According to HSE, Rb2KInCl6 in Fm-3m has a theoretical least direct gap of 5.22 eV.

At the HSE level, MgAsS3 in C2/m shows a theoretical least direct gap of 3.26 eV.

According to HSE, BaTeO3 in R3m has a theoretical least direct gap of 2.16 eV. Measurements on BaTeO3 (P21/m) find a smallest direct gap of 3.8 eV (powder, diffuse reflectance).

At the HSE level, Cd3V2O8 in C2/m shows a theoretical least direct gap of 4.37 eV.

According to HSE, Sr2SbI in R-3m has a theoretical least direct gap of 2.01 eV.

At the HSE level, Cs2ZrSeCl4 in P4mm shows a theoretical least direct gap of 3.09 eV.

At the r²SCAN level, CaCr2S4 in Fd-3m shows a theoretical least direct gap of 1.93 eV.

According to r²SCAN+rVV10, GeSiAs2O7 in P1 has a theoretical least direct gap of 4.91 eV.